Calculated properties

r²SCAN+rVV10 gives Cu3 Si1 Te1 (space group P1) a formation energy of -0.05 eV/atom.
PET-OMat-S (machine-learned potential) gives Ga3 P1 Sb2 (space group Pmm2) a formation energy of -0.19 eV/atom.
PET-OMat-S+D3(BJ) (machine-learned potential) gives PbCd2ZnSe4 (space group P1) (P1 order with 58% unlike pairs) a formation energy of -0.50 eV/atom.
r2SCAN predicts that CdTi2S4 (space group Fd-3m) has a formation energy of -1.35 eV/atom.
r²SCAN+U gives LaCe(AsO4)2 (space group I-4m2) a formation energy of -2.68 eV/atom.
r²SCAN+U predicts that Ba2 F11 Mo2 (space group P32) has a formation energy of -3.28 eV/atom.
HSE06 gives Al2 In1 Zn2 (space group I4/mmm) (remark: doubtful: it includes the strain energy of another functional's geometry) a formation energy of 0.08 eV/atom.
As measured, MoTe2 (P21/m) has a formation enthalpy of -84 kJ/mol, or -0.2902 eV/atom (powder, 298.15 K, quoted from O'Hare and Hope). TM predicts that 2H-MoTe2 (space group P63/mmc) (remark: doubtful: it includes the strain energy of another functional's geometry) has a formation energy of -0.35 eV/atom.
r2SCAN predicts that Ag2 Cu1 Sc3 (space group P4/mmm) has a formation energy of -0.26 eV/atom.
r2SCAN predicts that Zr4AgZn5 (space group P4/mmm) has a formation energy of -0.25 eV/atom.
r2SCAN predicts that Ga20 Mo1 O48 Sc11 (space group P1) has a formation energy of -2.62 eV/atom.
vdW-DF3-opt1 gives Al2 N3 P3 Si2 Sr2 (space group P1) (remark: doubtful: it includes the strain energy of another functional's geometry) a formation energy of -1.00 eV/atom.
r2SCAN predicts that Pt5 Si1 Zn1 (space group P4/mmm) has a formation energy of -0.52 eV/atom.
BEEF-vdW gives La3Zn2Ga (space group Cmmm) a formation energy of -0.43 eV/atom.
r²SCAN+rVV10 gives Al2 Mg1 Se4 (space group Pm) a formation energy of -1.09 eV/atom.
r2SCAN gives La2 Mg1 Zn3 (space group P-3m1) a formation energy of -0.31 eV/atom.
HSE06+D3 gives Se4 Th1 Tl4 (space group C2/m) a formation energy of -0.94 eV/atom.
r²SCAN+U gives a random alloy of Ni0.625Cu0.375O (space group Fm-3m) a formation energy of -1.01 eV/atom.
r2SCAN gives InSbSTe2 (space group Imm2) (remark: doubtful: it includes the strain energy of another functional's geometry) a formation energy of -0.12 eV/atom.
When Cu2GeS3 (Cc) is measured, the formation enthalpy is -213.7 kJ/mol, or -0.3691 eV/atom (298 K, EMF). PET-OMat-S (machine-learned potential) predicts that Cu2GeS3 (copper germanium sulfide) (space group Imm2) has a formation energy of -0.33 eV/atom.
r²SCAN+U predicts that Co1 F6 Mg1 Zn1 (space group P-31c) has a formation energy of -2.90 eV/atom.
r2SCAN predicts that In2Ge2O7 (indium germanate) (space group P21/c) has a formation energy of -1.83 eV/atom.
HSE06 gives Ga4 P1 Sb3 (space group R3m) (remark: doubtful: it includes the strain energy of another functional's geometry) a formation energy of -0.25 eV/atom.
LDA predicts that Al2 Ca6 Cd3 Mg1 (space group I4mm) (remark: doubtful: it includes the strain energy of another functional's geometry) has a formation energy of -0.29 eV/atom.